Calculated properties

Measurements on ZrN (Fm-3m) find a bulk modulus of 216 GPa (single crystal, from measured single-crystal elastic constants). At the the RPA on the bulk modulus (on r²SCAN's orbitals) level, rock-salt ZrN shows a bulk modulus in the random-phase approximation of 264 GPa.